DFT results

* Ti3InN (Pm-3m): PET-OMAD-S (machine-learned potential) lowest optical-branch frequency at the BZ center (negative for an imaginary mode) 172.4 cm^-1, orientation-averaged linear thermal expansion coefficient α<sub>L</sub>(300 K) 9.072 ppm/K, Grüneisen constant γ at 300 K 1.600, heat capacity at 300 K under constant pressure 108.95 J/(mol K), S(298.15 K) 131.30 J/(mol K)
* Sc3PbC (Pm-3m): PET-OMAD-S (machine-learned potential) lowest optical-branch frequency at the BZ center (negative for an imaginary mode) 125.6 cm^-1, orientation-averaged linear thermal expansion coefficient α<sub>L</sub>(300 K) 9.322 ppm/K, Grüneisen constant γ at 300 K 1.380, heat capacity at 300 K under constant pressure 109.95 J/(mol K), S(298.15 K) 136.35 J/(mol K)
* ilmenite-type zinc metatitanate (ZnTiO3): PBEsol lowest optical-branch frequency at the BZ center (negative for an imaginary mode) 138.4 cm^-1, orientation-averaged linear thermal expansion coefficient α<sub>L</sub>(300 K) 9.144 ppm/K, Grüneisen constant γ at 300 K 1.632, heat capacity at 300 K under constant pressure 97.70 J/(mol K), S(298.15 K) 93.05 J/(mol K); vs experimental value: standard entropy 95 J/(mol K) (298 K)
* ferroelectric LiNbO3 (R3c), at 8 GPa: PBEsol lowest optical-branch frequency at the BZ center (negative for an imaginary mode) 165.6 cm^-1, orientation-averaged linear thermal expansion coefficient α<sub>L</sub>(300 K) 8.148 ppm/K, Grüneisen constant γ at 300 K 1.202, heat capacity at 300 K under constant pressure 92.40 J/(mol K), S(298.15 K) 80.15 J/(mol K); vs experimental value: LiNbO3 (R3c) at ambient pressure: linear thermal expansion coefficient 10 10⁻⁶/K (273 to 673 K, mean linear coefficient), heat capacity 93 J/(mol K) (single crystal, 298 K, congruent composition, Li/Nb = 0.944); LiNbO3 (hexagonal, R3c) at ambient pressure: standard entropy 85.4 J/(mol K) (298 K)
* TaTiC2 (P4/mmm): PBEsol lowest optical-branch frequency at the BZ center (negative for an imaginary mode) 240.6 cm^-1, orientation-averaged linear thermal expansion coefficient α<sub>L</sub>(300 K) 5.256 ppm/K, linear thermal expansion coefficient perpendicular to the c axis at 300 K 5.306 ppm/K, α<sub>c</sub> at 300 K 5.155 ppm/K, Grüneisen constant γ at 300 K 1.721, heat capacity at 300 K under constant pressure 72.04 J/(mol K)
* hcp Mg (P63/mmc): PET-OMAD-S (machine-learned potential) lowest optical-branch frequency at the BZ center (negative for an imaginary mode) 127.1 cm^-1, orientation-averaged linear thermal expansion coefficient α<sub>L</sub>(300 K) 27.08 ppm/K, linear thermal expansion coefficient perpendicular to the c axis at 300 K 27.72 ppm/K, α<sub>c</sub> at 300 K 25.79 ppm/K, Grüneisen constant γ at 300 K 1.656, heat capacity at 300 K under constant pressure 24.44 J/(mol K); vs experimental value: linear thermal expansion coefficient 26.1 10⁻⁶/K (polycrystal, extruded), linear thermal expansion coefficient 26.1 10⁻⁶/K (hcp, single crystal, in the basal plane, 293 to 373 K, direct dilatometry), linear thermal expansion coefficient 26 10⁻⁶/K (along c, 293 K), Grüneisen parameter 1.51 (expansion), heat capacity 24.9 J/(mol K) (298.15 K, evaluated compilation)
* L12 Pt<sub>3</sub>Sn (Pm-3m), at 3 GPa: PBEsol lowest optical-branch frequency at the BZ center (negative for an imaginary mode) 94.95 cm^-1, orientation-averaged linear thermal expansion coefficient α<sub>L</sub>(300 K) 10.49 ppm/K, Grüneisen constant γ at 300 K 3.043, heat capacity at 300 K under constant pressure 100.64 J/(mol K), S(298.15 K) 170.28 J/(mol K)
* hcp osmium (Os): PBEsol lowest optical-branch frequency at the BZ center (negative for an imaginary mode) 165.4 cm^-1, orientation-averaged linear thermal expansion coefficient α<sub>L</sub>(300 K) 4.707 ppm/K, linear thermal expansion coefficient perpendicular to the c axis at 300 K 4.195 ppm/K, α<sub>c</sub> at 300 K 5.730 ppm/K, Grüneisen constant γ at 300 K 2.186, heat capacity at 300 K under constant pressure 24.24 J/(mol K); vs experimental value: linear thermal expansion coefficient 4.6 10⁻⁶/K (hexagonal, 298 K), linear thermal expansion coefficient 4.9 10⁻⁶/K (hcp, in the basal plane), linear thermal expansion coefficient 5.8 10⁻⁶/K (hexagonal, along c, 298 K), Grüneisen parameter 2 (close-packed), heat capacity 24.7 J/(mol K) (hcp, 273 K)
* AuCu3-type LuPd<sub>3</sub>: PET-OMAD-S (machine-learned potential) lowest optical-branch frequency at the BZ center (negative for an imaginary mode) 119.4 cm^-1, orientation-averaged linear thermal expansion coefficient α<sub>L</sub>(300 K) 8.024 ppm/K, Grüneisen constant γ at 300 K 1.488, heat capacity at 300 K under constant pressure 98.20 J/(mol K), S(298.15 K) 164.52 J/(mol K)
* Zr2CN (P4/mmm): PET-OMAD-S (machine-learned potential) lowest optical-branch frequency at the BZ center (negative for an imaginary mode) 209.3 cm^-1, orientation-averaged linear thermal expansion coefficient α<sub>L</sub>(300 K) 6.153 ppm/K, linear thermal expansion coefficient perpendicular to the c axis at 300 K 6.206 ppm/K, α<sub>c</sub> at 300 K 6.049 ppm/K, Grüneisen constant γ at 300 K 1.642, heat capacity at 300 K under constant pressure 77.12 J/(mol K)
* matlockite (PbFCl): PBEsol lowest optical-branch frequency at the BZ center (negative for an imaginary mode) 46.23 cm^-1, orientation-averaged linear thermal expansion coefficient α<sub>L</sub>(300 K) 27.86 ppm/K, linear thermal expansion coefficient perpendicular to the c axis at 300 K 30.02 ppm/K, α<sub>c</sub> at 300 K 23.55 ppm/K, Grüneisen constant γ at 300 K 2.424, heat capacity at 300 K under constant pressure 75.78 J/(mol K)
* AlB2-type yttrium diboride (YB2) (P6/mmm), at 4 GPa: PBEsol lowest optical-branch frequency at the BZ center (negative for an imaginary mode) 365.9 cm^-1, orientation-averaged linear thermal expansion coefficient α<sub>L</sub>(300 K) 5.139 ppm/K, linear thermal expansion coefficient perpendicular to the c axis at 300 K 4.308 ppm/K, α<sub>c</sub> at 300 K 6.801 ppm/K, Grüneisen constant γ at 300 K 1.133, heat capacity at 300 K under constant pressure 53.82 J/(mol K); vs experimental value: YB2 (P6/mmm) at ambient pressure: linear thermal expansion coefficient 8.5 10⁻⁶/K (along c, 300 to 900 K), linear thermal expansion coefficient 9.4 10⁻⁶/K (in the basal plane, 300 to 900 K)